| crystal | symmetry | system | functional | result | experimental value |
|---|---|---|---|---|---|
| ordered Cs<sub>0.5</sub>Rb<sub>0.5</sub>PbF<sub>3</sub> | #6 | - | PET-MAD-S 1.6 (machine-learned potential) | min. optical phonon freq. at Γ (imag. as negative) -36.13 1/cm | - |
| CoNiCuAl3 | P3m1 | - | EAM (force field) | min. optical phonon freq. at Γ (imag. as negative) 92.14 1/cm | - |
| AlLiCs<sub>2</sub>Cl<sub>6</sub> | #225 | ε<sub>biax</sub> = +1.5% in the (111) plane | HSE06 hybrid DFT | min. optical phonon freq. at Γ (imag. as negative) -88.98 1/cm | - |
| Mg<sub>2</sub>TiO<sub>4</sub> (magnesium orthotitanate) | #164 | +4.5% shear, axes [1-100] and [0001] | r2SCAN meta-GGA | min. optical phonon freq. at Γ (imag. as negative) 94.97 1/cm; mean electronic dielectric constant ε<sub>∞</sub> 3.288; polarization-averaged long-wavelength refractive index 1.813 | unstrained Mg2TiO4 (cubic, Fd-3m): refractive index = 1.959 (at 589 nm) |
| Sc<sub>2</sub>O | #164 | - | SevenNet-l3i5 (machine-learned potential) | min. optical phonon freq. at Γ (imag. as negative) 163.3 1/cm | - |
| ordered Sc<sub>0.5</sub>In<sub>0.25</sub>Al<sub>0.25</sub>N | #12 | uniaxial strain ∥ [100]: -2.4% | r2SCAN meta-GGA | min. optical phonon freq. at Γ (imag. as negative) 166.2 1/cm | - |
| BeCaPH | #156 | - | HSE06 hybrid DFT | min. optical phonon freq. at Γ (imag. as negative) 221.7 1/cm | - |
| Ba<sub>2</sub>NF | #166 | ε<sub>biax</sub> = +2.4% in the (0001) plane | r2SCAN meta-GGA | min. optical phonon freq. at Γ (imag. as negative) 36.39 1/cm | - |
| KAuF<sub>6</sub> (potassium hexafluoroaurate) | #166 | - | DFT (PBEsol) | min. optical phonon freq. at Γ (imag. as negative) -36.21 1/cm; mean electronic dielectric constant ε<sub>∞</sub> 2.457; polarization-averaged long-wavelength refractive index 1.567 | - |
| Ga<sub>4</sub>Ca<sub>2</sub>Sr | #71 | ε<sub>biax</sub> = +3.6% in the (001) plane | HSEsol | min. optical phonon freq. at Γ (imag. as negative) 61.58 1/cm | - |
| ScCeSi | #139 | ε<sub>biax</sub> = -2% in the (001) plane | DFT (PBEsol) | min. optical phonon freq. at Γ (imag. as negative) 62.83 1/cm | - |
| wurtzite GaP | P63mc | +0.75% biaxial strain in the (10-10) plane | r2SCAN meta-GGA | min. optical phonon freq. at Γ (imag. as negative) 82.87 1/cm; mean electronic dielectric constant ε<sub>∞</sub> 9.248; polarization-averaged long-wavelength refractive index 3.041 | unstrained GaP (F-43m): electronic permittivity = 9.084 (single crystal), refractive index = 3.32 |
| ordered In<sub>0.5</sub>Ga<sub>0.5</sub>As<sub>0.25</sub>Sb<sub>0.75</sub> | #25 | - | PET-OMAD-S (machine-learned potential) | min. optical phonon freq. at Γ (imag. as negative) 38.68 1/cm | - |
| Ga5AlN2P4 | P3m1 | +1.6% biaxial strain in the (11-20) plane | DFT (PBEsol) | min. optical phonon freq. at Γ (imag. as negative) 49.93 1/cm | - |
| Sc2Co | I4/mcm | - | PET-OMat-S (machine-learned potential) | min. optical phonon freq. at Γ (imag. as negative) 89.22 1/cm | - |
| ordered Ba<sub>0.5</sub>Sr<sub>0.5</sub>ZnGe | #164 | - | MACE-MPA-0 (machine-learned potential) | min. optical phonon freq. at Γ (imag. as negative) 64.04 1/cm | - |
| AlCoPt<sub>2</sub> | #123 | - | DFT (PBEsol) | min. optical phonon freq. at Γ (imag. as negative) 79.71 1/cm | - |
| AlZnMgCa | #216 | at 1.5 GPa | r2SCAN meta-GGA | min. optical phonon freq. at Γ (imag. as negative) 120.8 1/cm | - |
| WSc<sub>6</sub>O<sub>12</sub> | #148 | using the Ti<sub>6</sub>WO<sub>12</sub> cell parameters | DFT (PBEsol) | min. optical phonon freq. at Γ (imag. as negative) 144.6 1/cm | - |
| ordered Sn<sub>0.25</sub>Si<sub>0.25</sub>Ge<sub>0.5</sub> | #156 | - | r2SCAN meta-GGA | min. optical phonon freq. at Γ (imag. as negative) 36.12 1/cm | - |
| MoNiAl2 | Fm-3m | +1% biaxial strain in the (001) plane | DFT-LDA | min. optical phonon freq. at Γ (imag. as negative) 181.5 1/cm | - |
| cubic BAs | F-43m | +3.6% shear strain between [110] and [001] | DFT (PBEsol) | min. optical phonon freq. at Γ (imag. as negative) 674.8 1/cm; lattice thermal conductivity (κ<sub>xx</sub> + κ<sub>yy</sub> + κ<sub>zz</sub>)/3 at room temperature 1182 W m⁻¹ K⁻¹; directionally averaged lattice thermal conductivity at room temperature without isotope scattering 1361 W m⁻¹ K⁻¹ | unstrained BAs (F-43m): thermal conductivity = 1160 W/(m K) (295 K, time-domain thermoreflectance) |
| PtNO2F6 | Cmmm | at 4.5 GPa | rVV10 | min. optical phonon freq. at Γ (imag. as negative) -50.24 1/cm | - |
| AlZnSr<sub>4</sub> | #123 | - | DFT (PBEsol) | min. optical phonon freq. at Γ (imag. as negative) 38.64 1/cm; phonon-limited in-plane resistivity ρ<sub>ab</sub> at room temperature 34.84 μΩ-cm; ρ<sub>ph</sub>(300 K) along c 38.84 μΩ-cm; e-ph coupling constant 0.281; average distance an electron travels between collisions at room temperature 7.396 nm | - |
| scheelite-type CaMoO4 | I41/a | -0.5% biaxial strain in the (110) plane | MACE-MPA-0 (machine-learned potential) | min. optical phonon freq. at Γ (imag. as negative) 105.6 1/cm | - |
| Ba<sub>2</sub>P | #139 | - | HSE06 hybrid DFT | min. optical phonon freq. at Γ (imag. as negative) -41.72 1/cm | - |
| Mo<sub>4</sub>SnS<sub>3</sub>Se<sub>7</sub> | #156 | - | r2SCAN+rVV10 | min. optical phonon freq. at Γ (imag. as negative) 16.14 1/cm | - |
| AlGa<sub>2</sub>B<sub>2</sub>Sb<sub>5</sub> | #160 | - | DFT (PBEsol) | min. optical phonon freq. at Γ (imag. as negative) 34.06 1/cm | - |
| MnV<sub>3</sub>Ti<sub>2</sub> | #166 | - | MACE-MPA-0 (machine-learned potential) | min. optical phonon freq. at Γ (imag. as negative) 122.8 1/cm | - |
| TiSi<sub>4</sub>C<sub>5</sub> | #156 | - | DFT (PBEsol) | min. optical phonon freq. at Γ (imag. as negative) 90.11 1/cm | - |
| CuInTe2 | I-42d | -3% uniaxial strain along [100] | DFT (PBEsol) | min. optical phonon freq. at Γ (imag. as negative) 47.31 1/cm | - |
| MoReB<sub>2</sub> | #38 | using the ReCrB<sub>2</sub> cell parameters | r2SCAN meta-GGA | min. optical phonon freq. at Γ (imag. as negative) 198.5 1/cm | - |